Q: What does WC give for LiCu2Si (Fm-3m)?
A: The volume per atom is 11.5 Å3/atom.
Experimentally, LiCu2Si (Fm-3m) has a volume of 12.04 Å³/atom (diffraction).

Task: estimate the DFT-r2SCAN result for ZrTiNi (Pnma).
Answer: volume per atom 16.8 Å3/atom

Q: What does r2SCAN+rVV10 give for ZnGaAlS4 (I-4)?
A: The volume per atom is 20.6 Å3/atom.

Q: What does DFT-r2SCAN give for CaY2HfSe6 (R-3m)?
A: The volume per atom is 28.3 Å3/atom.

Q: What does DFT-r2SCAN give for Ga4AlInN6 (R3)?
A: The volume per atom is 11.9 Å3/atom.

Q: What does rVV10 give for Sn2GeSSe5 (P3m1)?
A: The volume per atom is 25.2 Å3/atom.

Task: estimate the DFT-r2SCAN result for Co4Be3B (P4/mmm).
Answer: volume per atom 8.2 Å3/atom

Task: estimate the PET-OMat-S (machine-learned potential) result for Zr4In2AlGa (Cmmm).
Answer: volume per atom 20.7 Å3/atom